Calculated properties

Task: estimate the DFT-PBEsol result for orthorhombic PdZn3Au10W2 in Amm2, orthorhombic (-1.5% biaxial strain in the (001) plane).
Answer: average volume per atom 15.9 Å³ per atom

Q: What does DFT-r2SCAN give for rhombohedral Pd8LaSr3 in R3m, rhombohedral?
A: The average volume per atom is 20.2 Å³ per atom.

Task: estimate the DFT-PBE result for rock-salt NaBr in Fm-3m, cubic.
Answer: average volume per atom 27.4 Å³ per atom
Experiment gives NaBr (Fm-3m) a volume of 26.64 Å³/atom (diffraction).

Task: estimate the PET-OMat-S (machine-learned potential) result for hcp Co (-1% uniaxial strain along [1-100]).
Answer: average volume per atom 10.7 Å³ per atom
Measurements on unstrained Co (P63/mmc) find a volume of 11.08 Å³/atom (diffraction).

Q: What does SevenNet-0 (machine-learned potential) give for tetragonal MoGaO4F in P4/nmm, tetragonal (at 4 GPa)?
A: The average volume per atom is 13.2 Å³ per atom.

Task: estimate the HSE12 result for tetragonal EuC2 in I4/mmm, tetragonal.
Answer: average volume per atom 18.5 Å³ per atom
In experiments on EuC2 (C2/c), the volume is 18.70 Å³/atom (298 K, diffraction).

Task: estimate the DFT-r2SCAN result for NiAu3 in I4/mmm.
Answer: average volume per atom 15.8 Å³ per atom

Q: What does DFT-r2SCAN give for triclinic Ra3Nb2O18P4 in P-1, triclinic?
A: The average volume per atom is 15.7 Å³ per atom.

Q: What does DFT-r2SCAN give for Sr2Zn2TiN4 in P21/c?
A: The average volume per atom is 14.8 Å³ per atom.

Q: What does DFT-r2SCAN give for tetragonal Al2TiZr in P4/mmm, tetragonal?
A: The average volume per atom is 17.7 Å³ per atom.

Task: estimate the DFT-r2SCAN result for Sc2MnNiAu8 in I4/mmm.
Answer: average volume per atom 17.3 Å³ per atom

Task: estimate the PET-OMat-S (machine-learned potential) result for Li2SiSSe2 in Imm2.
Answer: average volume per atom 21.7 Å³ per atom

Q: What does DFT (LDA) give for tetragonal Al4NPAs2 in P-42m, tetragonal?
A: The average volume per atom is 17.9 Å³ per atom.

Q: What does r²SCAN+D3(BJ) give for In4Al2P3Sb3 in P3m1 (+0.8% uniaxial strain along [11-20])?
A: The average volume per atom is 28.1 Å³ per atom.

Q: What does DFT-r2SCAN give for In2Cu2Hf2Se5S in Pm (+1.5% uniaxial strain along [100])?
A: The average volume per atom is 24.2 Å³ per atom.

Task: estimate the DFT-r2SCAN result for hexagonal PdY2Sb2 in P63mc, hexagonal.
Answer: average volume per atom 25.6 Å³ per atom

Q: What does DFT-r2SCAN give for Au6Cd in R-3 (at 5 GPa)?
A: The average volume per atom is 17.4 Å³ per atom.

Q: What does DFT-r2SCAN give for tetragonal Al3Rh2Nb in P4/mmm, tetragonal (+1% biaxial strain in the (001) plane)?
A: The average volume per atom is 14.5 Å³ per atom.

Task: estimate the DFT-PBEsol result for K2NiF4-type MoSr2O4 (+1% uniaxial strain along [001]).
Answer: average volume per atom 13.9 Å³ per atom

Task: estimate the r²SCAN+U result for monoclinic WMn2O5 in Cc, monoclinic.
Answer: average volume per atom 12.0 Å³ per atom

Q: What does r²SCAN+U give for CuFe2(P2O7)2 in P21/c?
A: The average volume per atom is 12.8 Å³ per atom.
Experimentally, CuFe2(P2O7)2 (P21/c) has a volume of 12.65 Å³/atom (298 K, diffraction).

Q: What does DFT-r2SCAN give for tetragonal Au3Pd12Mn in P4/mmm, tetragonal?
A: The average volume per atom is 15.4 Å³ per atom.

Task: estimate the DFT-r2SCAN result for monoclinic In3Mn2Sc4C3 in C2/c, monoclinic.
Answer: average volume per atom 16.6 Å³ per atom

Task: estimate the BLYP result for rhombohedral CsGeBr3 in R3m, rhombohedral (remark: it relaxed far from the starting structure).
Answer: average volume per atom 46.3 Å³ per atom

Task: estimate the vdW-DF3-opt1 result for tetragonal Ni2KSe2 in I4/mmm, tetragonal.
Answer: average volume per atom 19.2 Å³ per atom
Experimentally, it has a volume of 20.49 Å³/atom (300 K, diffraction).

Q: What does r²SCAN+rVV10 give for tetragonal LaCaSe2 in P4/mmm, tetragonal?
A: The average volume per atom is 27.1 Å³ per atom.

Task: estimate the DFT-PBEsol result for AlScIn2N4 in Cmmm.
Answer: average volume per atom 11.2 Å³ per atom

Q: What does DFT-r2SCAN give for Hf3TiRh4Ge4 in Pm?
A: The average volume per atom is 16.0 Å³ per atom.

Task: estimate the DFT-r2SCAN result for Fe4Sn3Ge in P4/mmm.
Answer: average volume per atom 14.0 Å³ per atom

Q: What does DFT-r2SCAN give for a statistically disordered mixed crystal of Ca0.746La0.254 in Fm-3m, cubic?
A: The average volume per atom is 41.6 Å³ per atom.

Task: estimate the HSE12s result for tetragonal Ni2IrTiGe2 in P4mm, tetragonal.
Answer: average volume per atom 13.3 Å³ per atom

Task: estimate the DFT (LDA) result for Sc6As2PSe3 in C2/m (+2.4% uniaxial strain along [100]).
Answer: average volume per atom 19.1 Å³ per atom